Calculated properties

YAg (Pm-3m) by PBEsol => mean linear thermal expansion coefficient at 300 K 12.89 10⁻⁶/K, mean Grüneisen parameter at 300 K 1.641, heat capacity at constant pressure at 300 K 50.84 J/(mol K), entropy at 298.15 K 94.10 J/(mol K)
SrCuSeF (P4/nmm) by r2SCAN => mean linear thermal expansion coefficient at 300 K 21.84 10⁻⁶/K, mean Grüneisen parameter at 300 K 2.014, heat capacity at constant pressure at 300 K 98.08 J/(mol K), entropy at 298.15 K 147.00 J/(mol K)
YScS$_{2}$ (No. 123) by PBEsol => mean linear thermal expansion coefficient at 300 K 12.56 10⁻⁶/K, mean Grüneisen parameter at 300 K 1.957, heat capacity at constant pressure at 300 K 94.04 J/(mol K), entropy at 298.15 K 115.64 J/(mol K)
CsCl-type CsI (Pm-3m), at 0.5 GPa by PET-OMAD-S (machine-learned potential) => mean linear thermal expansion coefficient at 300 K 33.91 10⁻⁶/K, mean Grüneisen parameter at 300 K 1.598, heat capacity at constant pressure at 300 K 52.02 J/(mol K), entropy at 298.15 K 120.24 J/(mol K) [measured: CsI (Pm-3m) at ambient pressure: linear thermal expansion coefficient 48.3 10⁻⁶/K, Grüneisen parameter 1.94, heat capacity 52.8 J/(mol K) (298.15 K, evaluated compilation), standard entropy 123.1 J/(mol K) (298 K)]